Calculated properties

| Formula | Symmetry | System | Method | Remark | Result | experiment |
|---|---|---|---|---|---|---|
| C14 Nb$_{2}$Ni$_{3}$Si | - | (10$\bar{1}$2)-oriented surface | DFT (r2SCAN) | - | surface formation energy 2.62 J m⁻² | - |
| UFe4P12 | Im-3 | (110) surface, ending in half a plane of P over P, from the bulk band edges | DFT (r2SCAN) | - | surface ionization potential 5.41 eV | - |
| Co$_{2}$FeSi | Fm$\bar{3}$m | -3.6% uniaxial strain along [001], other dimensions held | hybrid DFT (HSE06) | - | magnetic moment 1.50 μ_B/atom | unstrained Co2FeSi (full Heusler L21, Fm-3m): saturation moment per atom = 1.488 μB |
| aluminum nitride (AlN) | - | - | HSE06+D3 | - | elastic tensor component C$_{33}$ 383 GPa; elastic tensor component C$_{44}$ 125 GPa; elastic tensor component C$_{66}$ 133 GPa | C33 = 395 GPa (wurtzite), C44 = 120 GPa (wurtzite, 300 K), C66 = 135 GPa (wurtzite, 300 K) |
| Fr$_{3}$Cu$_{2}$Cl$_{6}$ | I4/mmm | - | r2SCAN+rVV10 | - | mean atoms-in-molecules (AIM) basin volume for Fr 40.0 Å³; mean atoms-in-molecules (AIM) basin volume for Cu 13.6 Å³; mean atoms-in-molecules (AIM) basin volume for Cl 29.3 Å³ | - |
| Cs2NaIrF6 | Fm-3m | - | DFT (r2SCAN) | - | energy separation between the two highest valence bands 0.00 eV | - |
| Zr4CdC3 | P63/mmc | - | DFT (r2SCAN) | - | V/N 15.8 Å3/atom | - |
| Fm-3m NaCl(100) on Pnma SrZnO2(001), fit 2 | - | - | r2SCAN+rVV10 with HSE06 band edges | - | barrier height for holes going from NaCl to SrZnO$_{2}$ -1.86 eV; barrier height for electrons going from SrZnO$_{2}$ to NaCl 0.968 eV | - |
| CuHg2GaTe4 | I-42m | - | r2SCAN+rVV10 | may be too low, without LO-TO splitting | frequency of the highest phonon mode 202 cm-1 | - |
| K$_{3}$Na$_{2}$LiTeO$_{6}$ | Cc | CB electrons | r2SCAN + spin-orbit coupling | - | maximum S²σ/τ at room temperature 2.8 ×10¹⁰ W/(m K² s); maximum S²σ/τ at 600 K 7.7 ×10¹⁰ W/(m K² s); maximum S²σ/τ at 900 K 14 ×10¹⁰ W/(m K² s) | - |
| MgZnGa$_{4}$O$_{8}$ | Amm2 | - | DFT (LDA) | - | computed minimum direct band gap 2.412 eV | Zn0.5Mg0.5Ga2O4 (alloy, spinel, Fd-3m): optical gap = 4.75 eV (single crystal, 298 K, direct, from α² extrapolation, optical absorption) |
| monoclinic dicopper tin trisulfide | - | -0.5% uniaxial strain along [001] | MACE-MPA-0+D3(BJ) (machine-learned potential) | without LO-TO splitting | ω$_{max}$(Γ) 350 cm-1 | - |
| La$_{6}$Sc$_{4}$Ga$_{3}$Al$_{2}$O$_{21}$(BO$_{3}$) | C2 | - | hybrid DFT (HSE06) | - | V/N 13.0 Å3/atom | - |
| Pt3Te8 | R-3 | (0001) surface, 7.2 Å film | DFT-PBEsol | - | work function 4.62 eV | - |
| half-Heusler MnPdSb | F-43m | - | r2SCAN + spin-orbit coupling | - | orbital magnetic moment of manganese with spins along the a axis 0.014 Bohr magnetons; orbital magnetic moment of palladium with spins along the a axis 0.004 Bohr magnetons | - |
| SOCl2 | P21/m | - | HSE06+BSE | - | binding energy E$_{b}$ of the lowest-energy direct exciton 2.260 eV; lowest bright exciton energy 2.622 eV; refractive index at λ = 589 nm from the Bethe–Salpeter equation 1.966 | - |
| titania-II | Pbcn | - | hybrid DFT (HSE06) | - | computed minimum direct band gap 4.259 eV | TiO2 (anatase, I41/amd): smallest direct gap = 3.5 eV |
| zirconium ditelluride (ZrTe$_{2}$) | P$\bar{3}$m1 | - | DFT-PBEsol | without LO-TO splitting | ω$_{max}$(Γ) 221 cm-1 | - |
| CuGe$_{3}$As$_{4}$ | Pmn2$_{1}$ | - | DFT (r2SCAN) | - | enthalpy of formation 0.01 eV atom⁻¹ | - |
| MgVPd$_{2}$ | P4/mmm | - | DFT (r2SCAN) | - | mean Bader charge on magnesium atoms 1.56 e; mean Bader charge on vanadium atoms 1.04 e; mean Bader charge on palladium atoms -1.30 e | - |
| NbMn2 | P63/mmc | dilute La solute | DFT (r2SCAN) | it replaces Nb | solution energy referenced to the solute chemical potential at saturation 1.86 eV; volume change ΔV 16.6 Å³ per solute atom | - |
| C6H20I4N2O2Pb | P21/c | - | r2SCAN+rVV10 | - | EFG tensor eigenvalue V$_{zz}$ for N -1.58 ×10²¹ V/m²; nitrogen electric field gradient (EFG) asymmetry parameter 0.98; magnitude of the N quadrupole coupling constant 0.782 MHz; frequency of the uppermost N NQR line 0.778 MHz; EFG tensor eigenvalue V$_{zz}$ for Pb -18.1 ×10²¹ V/m²; lead electric field gradient (EFG) asymmetry parameter 0.13 | - |
| Sr$_{6}$Pd$_{3}$Zn | P2$_{1}$/m | - | DFT (r2SCAN) | - | Fermi-level DOS projected onto Sr 4d orbitals (per eV per Sr atom) 0.51; Fermi-level DOS projected onto Pd 4d orbitals (per eV per Pd atom) 0.074; Fermi-level DOS projected onto Zn 3d orbitals (per eV per Zn atom) 0.004 | - |
| Sr$_{2}$Pd$_{3}$In | P6$_{3}$/mmc | - | DFT (r2SCAN) | - | spectral reflectance R(λ) at 450 nm 52 %; spectral reflectance R(λ) at 550 nm 47 %; spectral reflectance R(λ) at 633 nm 55 %; spectral reflectance R(λ) at 650 nm 57 % | - |
| selenium monosulfide (SeS) | C2 | - | r2SCAN+rVV10 | - | nonpolar reference energy per atom above the polar state 130 meV per atom | - |
| Sc6MoO12 | R-3 | interstitial Sc | r2SCAN with HSE06 band edges | further charges may be stable | zero-phonon line for hole capture in charge state +2 3.00 eV; lattice relaxation energy for hole capture by the +2 charge state 1.07 eV; photoluminescence peak energy for radiative recombination of a valence-band hole with the defect in charge state +2 1.92 eV; FWHM at room temperature of the luminescence from hole capture by a centre of charge +2 0.69 eV | - |
| Pd$_{3}$CuIn$_{2}$ | P4/mmm | - | DFT-PBEsol | - | Drude plasma energy ħω_p averaged over directions 6.595 eV; ab-plane unscreened plasma frequency 7.008 eV; c-axis unscreened plasma energy 5.678 eV; direction-averaged resistivity scaling figure of merit (ρ$_{0λ}$) 9.654 10⁻¹⁶ Ω m²; product of resistivity and electron mean free path in the ab plane 8.956 10⁻¹⁶ Ω m²; ρλ along the c-axis 11.44 10⁻¹⁶ Ω m² | - |
| Hf$_{3}$NiAl$_{2}$C | Fd$\bar{3}$m | - | DFT (r2SCAN) | - | elastic stiffness C11 318 GPa; elastic stiffness C12 90.4 GPa; elastic stiffness C44 122 GPa | - |
| B8 aluminum arsenide | - | +2% uniaxial strain along [0001], other dimensions held | DFT (r2SCAN) | - | D(E) averaged from about 0.2 eV below to about 0.2 eV above E$_{F}$ 0.190 states/eV per atom; Fermi-surface average of v$_{F}$ 6.385 10⁵ m/s; strain energy 3.513 meV per atom; stress along the uniaxial loading direction (positive for tension) 2.923 GPa | - |
| CsReBr$_{6}$ | C2/c | - | r2SCAN+rVV10 | - | V/N 31.0 Å3/atom | - |
| lanthanum ditelluride (LaTe$_{2}$) | P4/nmm | - | r2SCAN + spin-orbit coupling | The undoped crystal's own electrons and holes change the coefficient by 10 μV/K or more up to 10²⁰ per cm³ at 300 K, up to 10²¹ at 600 K and up to 10²¹ at 900 K, and the second set's often at heavier doping and lower temperature too. Those values hang on the overlap, and on giving electrons and holes the same relaxation time. r2SCAN can close a real gap | S$_{undoped}$(600 K) with DOS scattering 12 uV/K; S$_{undoped}$(900 K) with DOS scattering 15 uV/K | - |
| ordered SnTe$_{0.25}$S$_{1.75}$ | P3m1 | - | rVV10 | - | min. optical phonon freq. at Γ (imag. as negative) 60.50 cm-1 | - |